{"formula": "ClI3Te", "sg": "No. 31", "xc": "optB86b-vdW", "crystallographic density Dx [g cm⁻³]": 4.64, "energy above the lowest-energy combination of other phases [meV atom⁻¹]": 46}
{"formula": "NiO24P6Ti4", "sg": "No. 148", "xc": "r2SCAN+U", "effective density of states in the valence band at 300 K [per cm³]": 1e+20, "separation of the two highest valence bands in the VBM spin channel [eV]": 0.14, "separation of the valence-band edges of the two spin channels [eV]": 0.01}
{"formula": "Ag2GeMgS4", "sg": "No. 31", "xc": "r2SCAN", "incompressibility [GPa]": 58}
{"formula": "CuSScSe2Sr", "sg": "No. 63", "xc": "r2SCAN", "maximum polar LO phonon wavenumber [1/cm]": 309}
{"formula": "Cs3O4Rh2", "sg": "No. 63", "xc": "HSE06", "calculated Eg^dir [eV]": 1.47}
{"formula": "LaRhAsN", "sg": "P4/nmm", "xc": "r2SCAN", "N quadrupolar coupling constant CQ (absolute value) [MHz]": 1.45, "N NQR frequency ν_NQR (highest line) [MHz]": 1.09}
{"formula": "AsO4Ru", "sg": "No. 109", "xc": "HSE06", "largest absolute integrated magnetization in any Ru atomic sphere [μB]": 0.60}
{"formula": "Mo6Ta2Ti(11-20) surface", "sg": "No. 162", "case": "t_film = 7.7 Å", "xc": "r2SCAN", "E_surf [J m⁻²]": 3.1}
{"formula": "Ru(0001) on Ti2N(111) (anti-rutile structure)", "xc": "r2SCAN+rVV10", "remark": "this method failed its lab check", "ideal work of separation (W_sep) [J m⁻²]": 3.96, "min(W_sep, 2γ_metal) [J m⁻²]": 3.96, "wetting angle [deg]": 77}
{"formula": "BrHORb2", "sg": "No. 11", "xc": "r2SCAN", "a [angstrom]": 6.962, "unit cell dimension b [angstrom]": 4.474, "unit-cell edge length c [angstrom]": 8.927, "crystallographic density Dx [g cm⁻³]": 3.369, "⟨dNN⟩ [angstrom]": 2.142, "conventional-cell β [deg]": 108.2, "lab value": "a = 6.918, b = 4.483, c = 8.85 Å (single crystal, single-crystal X-ray diffraction, on the paper's own axes)"}
{"formula": "InAsO3", "sg": "R3m", "xc": "PBEsol", "directionally averaged hole effective mass (harmonic mean) [m0]": 2.134, "polycrystalline shear modulus in the Voigt-Reuss-Hill approximation [GPa]": 22.79, "modulus of elasticity (Hill average) [GPa]": 62.60, "elastic stiffness coefficient c11 [GPa]": 155.8, "elastic stiffness coefficient c12 [GPa]": 104.4}
{"formula": "BaC8", "sg": "No. 70", "xc": "r2SCAN", "electron occupation of the 5p subshell per barium atom": 5.9, "mean energy of the filled barium 5p states measured from the Fermi level [eV]": -14.80, "electron occupation of the 2p subshell per carbon atom": 3.0, "mean energy of the filled carbon 2p states measured from the Fermi level [eV]": -7.82}